Computed values

V2MoO8 (Cmm2, orthorhombic), ε_biax = +2% in the (010) plane, all other strains zero by SOGGA → computed direct band gap 1.260 eV
Ag3AsO4 (P-43n, cubic), under 8 GPa by DFT (PBEsol) → density of states within about 0.4 eV of the Fermi energy 0.303 states/eV per atom
Ba2CuO3 (Immm, orthorhombic), (001) facet by DFT (r2SCAN) → surface energy per unit area 0.46 J/m^2
CsClF2 (Pnnm, orthorhombic) by DFT (r2SCAN) → electron effective mass for density of states calculations 9.6 m0, NC (300 K) 7.4e+20 per cm³, energy distance from the lowest conduction band to the next 0.00 eV, effective hole mass 11 m0, mh* (DOS) 9.2 m0, valence band effective density of states Nv at room temperature 6.9e+20 per cm³
TiVGe (Ima2, orthorhombic) by MACE-MPA-0 (machine-learned potential) → Hill shear modulus 79.25 GPa, Young's modulus E in the Hill approximation 200.7 GPa, isotropic Poisson ratio (VRH) 0.266, polycrystalline longitudinal elastic wave velocity vl 6.305 km/s, S-wave velocity of the polycrystalline material 3.558 km/s, Debye temperature derived from elastic moduli 476.1 K
KSF5 (Cc, monoclinic) by r2SCAN shifted to the HSE06 gap → refractive index at 589 nm at 32° to the c axis 1.40, refractive index along the b axis at 589 nm 1.54, refractive index for 589 nm light polarised at an angle of 48° to the a-axis 1.54
MnSnRuO6 (P4_2nm, tetragonal) by hybrid DFT (HSE06) → computed minimum direct band gap 1.54 eV
GaAl7N8 (Cm, monoclinic), neutral Ga vacancy (V_Ga), Ga-rich chemical potentials by DFT (r2SCAN) → formation energy before relaxation 8.00 eV, change in net magnetic moment 3 Bohr magnetons
La(H2PO2)3 (P-1, triclinic) by DFT (r2SCAN) → ΔEf -1.60 eV per atom
SrNi2V2O8 (I4_1cd, tetragonal), T/K = 300 by r2SCAN+U → frequency at which the normalised accumulated lattice thermal conductivity for 100 nm crystallites reaches 50% 57 cm^-1, frequency at which the normalised accumulated lattice thermal conductivity for 100 nm crystallites reaches 90% 244 cm^-1
Cu3Ga (P6_3/mmc, hexagonal), (30-31) facet by r2SCAN+rVV10 → surface energy per unit area 1.67 J/m^2
rhombohedral Bi2Se3, uniaxial strain ε = +0.5% along [11-20] by HSE06+D3 → volume per atom 29.2 Å³ per atom [experiment: unstrained Bi2Se3 (R-3m): volume = 28.38 Å³/atom (diffraction)]
MgCd2O3 (Cmc2_1, orthorhombic) by DFT (r2SCAN) → elastic modulus c11 158 GPa, elastic modulus c12 107 GPa, elastic modulus c13 93.8 GPa, elastic modulus c22 157 GPa, elastic modulus c23 94.6 GPa, elastic modulus c33 117 GPa
NdH2I (R-3m, rhombohedral) by r2SCAN+rVV10 → effective hole mass parallel to the ab plane 0.27 m0, effective hole mass along the crystallographic c axis 9.3 m0
CdSn2Te3 (I4/mmm, tetragonal) by DFT (r2SCAN) → density of states within about 0.2 eV of the Fermi energy 0.161 states/eV per atom
Hf3W2 (R-3m, rhombohedral) by DFT (r2SCAN) → lowest zone-centre optic mode frequency (negative when imaginary) 90.91 cm^-1
BaErCuSe3 (Cmcm) by r2SCAN+rVV10 → bulk modulus K 55 GPa
BaMgAgBi2 (I-4m2, tetragonal) by r2SCAN+rVV10 → average interband dielectric loss factor ε″ over the 800–2500 nm band 12
Ga2B2N3As (P3m1) by PET-OMAD-S (machine-learned potential) (remark: doubtful: it includes the strain energy of another functional's geometry) → ΔEf -0.24 eV per atom
GdMoN3 (C2/c) by DFT (r2SCAN) → ΔE_hull 0.0 meV atom⁻¹, cohesive energy (E_coh) 5.88 eV per atom, mass per unit volume 6.53 g/cm^3
In4GeS4 (Pa-3), Cd on In's site by the study of a defect (r2SCAN, against HSE06's band edges, with one trapped carrier's self-interaction removed) → defect formation energy at mid-gap under the most favorable growth conditions 1.14 eV
Ba2AgWO6 (C2/m, monoclinic) by DFT (r2SCAN) (remark: has imaginary modes) → most imaginary phonon frequency -22 cm^-1, high-frequency edge of the phonon DOS 815 cm^-1
Fe3Si (Fm-3m, cubic), -3.6% [110] uniaxial strain, lateral dimensions fixed by hybrid DFT (HSE06) (remark: doubtful) → lowest zone-centre optic mode frequency (negative when imaginary) 189.4 cm^-1
Na2TlAcBr6 (R3, rhombohedral) by r2SCAN+rVV10 → energy separation between the two highest valence bands 0.60 eV